amorphous Al80Mg14Ta6 oxide | r²SCAN+rVV10 (remark: a learned potential made the glass) | phonon entropy at 300 K 1.68 k_B per atom | zero-point energy (ZPE) 87.8 meV atom⁻¹
orthorhombic WHoB$_4$ (Pbam) | DFT-r2SCAN | S$_{vib}$(50 K) 4.8 J/(mol K) | S$_{vib}$(100 K) 21.0 J/(mol K) | S$_{vib}$(200 K) 57.0 J/(mol K) | S$_{vib}$(298 K) 90.6 J/(mol K) | S$_{vib}$(600 K) 172.2 J/(mol K) | S$_{vib}$(1000 K) 243.0 J/(mol K)
cubic InIrY$_4$ (F-43m) | DFT-r2SCAN | energy above the convex hull 7 meV atom⁻¹ | cohesive energy of the solid 4.99 eV per atom | density of states at the Fermi energy 0.55 per eV per atom | band value of the electronic specific heat coefficient 7.74 mJ/(mol K²) | theoretical density 6.87 g cm⁻³ | formation energy with SOC -0.649 eV per atom
LaCuGa3 (I-4m2) | DFT-r2SCAN | energy above the convex hull 20 meV atom⁻¹ | cohesive energy of the solid 3.86 eV per atom | density of states at the Fermi energy 0.27 per eV per atom | band value of the electronic specific heat coefficient 3.15 mJ/(mol K²) | theoretical density 7.18 g cm⁻³ [experiment: LaCuGa3 (I4mm): Sommerfeld coefficient = 4.2 mJ/(mol K²) (from 2 to 7 K, from the heat capacity, on a polycrystal)]
orthorhombic InRuLa$_2$ (Amm2) | DFT-r2SCAN | energy above the convex hull 69 meV atom⁻¹ | cohesive energy of the solid 4.57 eV per atom | density of states at the Fermi energy 0.68 per eV per atom | band value of the electronic specific heat coefficient 6.40 mJ/(mol K²) | theoretical density 7.35 g cm⁻³
monoclinic GaMn$_3$Nb$_2$ (C2) | DFT-r2SCAN | energy above the convex hull 15 meV atom⁻¹ | cohesive energy of the solid 4.41 eV per atom | density of states at the Fermi energy 0.76 per eV per atom | band value of the electronic specific heat coefficient 10.80 mJ/(mol K²) | theoretical density 7.80 g cm⁻³
Y2MoO6 (I41/acd) | DFT-r2SCAN | S$_{vib}$(50 K) 13.5 J/(mol K) | S$_{vib}$(100 K) 47.7 J/(mol K) | S$_{vib}$(200 K) 121.5 J/(mol K) | S$_{vib}$(298 K) 182.7 J/(mol K) | S$_{vib}$(600 K) 316.8 J/(mol K) | S$_{vib}$(1000 K) 425.7 J/(mol K)
orthorhombic SnFeAgSe$_4$ (Imma), +2% biaxial strain in the (001) plane | PBEsol+DMFT | coefficient of the T-linear term in the electronic heat capacity 40.544 mJ/(mol K²)
BaPbTe2 (R-3m) | DFT-PBEsol | lowest q = 0 optical phonon frequency ν$_{opt}$ (minus sign if imaginary) 48.49 1/cm | average linear thermal expansion coefficient at 300 K 16.17 ppm/K | thermodynamic Grüneisen parameter γ$_{th}$ at 300 K 1.681 | C$_p$(300 K) 101.00 J/(mol K) | absolute entropy at 298.15 K 209.68 J/(mol K)
orthorhombic CdLiPO$_4$ (Pna2$_1$) | DFT-r2SCAN | heat capacity C$_v$ at 50 K 21.7 J/(mol K) | heat capacity C$_v$ at 100 K 54.6 J/(mol K) | heat capacity C$_v$ at 200 K 97.3 J/(mol K) | heat capacity C$_v$ at 298 K 121.8 J/(mol K) | heat capacity C$_v$ at 600 K 154.7 J/(mol K) | heat capacity C$_v$ at 1000 K 166.6 J/(mol K)
tetragonal AuPd$_5$Sr$_8$ (I-4) | DFT-r2SCAN | energy above the convex hull 52 meV atom⁻¹ | cohesive energy of the solid 3.28 eV per atom | density of states at the Fermi energy 0.40 per eV per atom | band value of the electronic specific heat coefficient 13.2 mJ/(mol K²) | theoretical density 5.69 g cm⁻³ | formation energy with SOC -0.536 eV per atom
AgAlGe2O6 (C2/c) | DFT-r2SCAN | S$_{vib}$(50 K) 26 J/(mol K) | S$_{vib}$(100 K) 69 J/(mol K) | S$_{vib}$(200 K) 149 J/(mol K) | S$_{vib}$(298 K) 214 J/(mol K) | S$_{vib}$(600 K) 358 J/(mol K) | S$_{vib}$(1000 K) 477 J/(mol K)
amorphous Ge10As5Se45Te40 | r²SCAN+rVV10 (remark: a learned potential made the glass) | phonon entropy at 300 K 5.51 k_B per atom | zero-point energy (ZPE) 22.4 meV atom⁻¹
monoclinic Pd$_2$Mg$_3$Sr$_4$ (C2/m) | DFT-r2SCAN | energy above the convex hull 45 meV atom⁻¹ | cohesive energy of the solid 2.61 eV per atom | density of states at the Fermi energy 0.65 per eV per atom | band value of the electronic specific heat coefficient 13.77 mJ/(mol K²) | theoretical density 3.72 g cm⁻³
CuPt2F12 (P-1) | r²SCAN+rVV10 | S$_{vib}$(50 K) 33 J/(mol K) | S$_{vib}$(100 K) 104 J/(mol K) | S$_{vib}$(200 K) 242 J/(mol K) | S$_{vib}$(298 K) 352 J/(mol K) | S$_{vib}$(600 K) 585 J/(mol K) | S$_{vib}$(1000 K) 768 J/(mol K)
orthorhombic AlIrSc (Pnma) | DFT-r2SCAN | energy above the convex hull 63 meV atom⁻¹ | cohesive energy of the solid 5.91 eV per atom | density of states at the Fermi energy 0.64 per eV per atom | band value of the electronic specific heat coefficient 4.50 mJ/(mol K²) | theoretical density 8.53 g cm⁻³ | formation energy with SOC -0.986 eV per atom